Calculated properties

- Ti<sub>9</sub>MoN<sub>10</sub> (space group P4/m, no. 83): r2SCAN bulk modulus K 301 GPa
- HfTiNi (space group Cmcm, no. 63): r2SCAN bulk modulus K 143 GPa
- TlSn<sub>2</sub>Br<sub>5</sub> (space group I4/mcm, no. 140): r2SCAN+rVV10 bulk modulus K 19 GPa
- Ag<sub>2</sub>CdSnSe<sub>2</sub>S<sub>2</sub> (space group Pm, no. 6): PBEsol bulk modulus K 54 GPa
- La2Au4CuGa3 (space group P-4m2): PBEsol bulk modulus K 107 GPa
- Mn<sub>3</sub>Co<sub>5</sub> (space group Cmmm, no. 65): r2SCAN bulk modulus K 193 GPa
- Al<sub>4</sub>NP<sub>3</sub> (space group P-4m2, no. 115): PBEsol bulk modulus K 102 GPa
- SrAg<sub>2</sub>InS<sub>4</sub> (space group I-42m, no. 121): r2SCAN bulk modulus K 55 GPa
- Sc<sub>2</sub>NH<sub>2</sub> (space group P-3m1, no. 164): r2SCAN bulk modulus K 144 GPa
- roquesite (copper indium sulfide): r2SCAN bulk modulus K 74 GPa [measured: bulk modulus = 75 GPa]
- Pr<sub>5</sub>As<sub>2</sub>O<sub>10</sub>Cl (space group C2/m, no. 12): r2SCAN bulk modulus K 97 GPa
- KPrMo2O8 (space group I-4): r2SCAN bulk modulus K 76 GPa
- C20H22CdN8O6 (space group P-1): r2SCAN+rVV10 bulk modulus K 14 GPa
- LaY<sub>3</sub> (space group Cmcm, no. 63): r2SCAN bulk modulus K 35 GPa
- Ba<sub>3</sub>Ag<sub>2</sub>Bi<sub>4</sub> (space group C2/m, no. 12): PET-MAD-S 1.6 (machine-learned potential) bulk modulus K 34 GPa
- YPt<sub>9</sub>In<sub>2</sub> (space group P4/mmm, no. 123): r2SCAN bulk modulus K 207 GPa
- Rh<sub>4</sub>Zn (space group I4/m, no. 87): r2SCAN bulk modulus K 242 GPa
- Hf<sub>2</sub>GaGe<sub>3</sub> (space group Amm2, no. 38): r2SCAN bulk modulus K 122 GPa
- Cs<sub>4</sub>K<sub>2</sub>SbAs (space group P-6m2, no. 187): r2SCAN+rVV10 bulk modulus K 13 GPa
- Ti<sub>2</sub>TaRu<sub>5</sub>B<sub>2</sub> (space group P4/mbm, no. 127): r2SCAN bulk modulus K 273 GPa
- Zr<sub>6</sub>GaTe<sub>2</sub> (space group P-62m, no. 189): r2SCAN bulk modulus K 117 GPa
- Y<sub>2</sub>Co<sub>3</sub>Ga<sub>9</sub> (space group Cmcm, no. 63): r2SCAN bulk modulus K 121 GPa
- potassium gadolinium molybdate (space group P-1, no. 2): r2SCAN bulk modulus K 52 GPa
- In3ZrSn3O12 (space group R3): r2SCAN bulk modulus K 170 GPa
- La8Ge3SbTe4 (space group R-3m): r2SCAN+rVV10 bulk modulus K 58 GPa
- Sr<sub>4</sub>AgHgSnSb (space group P4/mmm, no. 123): r2SCAN bulk modulus K 35 GPa
- V4Fe4Ir5 (space group I4/m): PBEsol bulk modulus K 297 GPa
- MnFe<sub>3</sub>Al (space group P2<sub>1</sub>/c, no. 14): r2SCAN bulk modulus K 123 GPa
- TmCuGe (space group P6<sub>3</sub>/mmc, no. 194): r2SCAN bulk modulus K 101 GPa
- Y<sub>3</sub>Pt<sub>2</sub>Au<sub>3</sub> (space group P-62m, no. 189): SevenNet-0 (machine-learned potential) bulk modulus K 91 GPa
- Mo<sub>4</sub>W<sub>2</sub>Si<sub>3</sub> (space group C2, no. 5): PET-OMat-S (machine-learned potential) bulk modulus K 147 GPa
- FeCoNi<sub>2</sub>Pt<sub>4</sub> (space group I4/mmm, no. 139): PBEsol bulk modulus K 249 GPa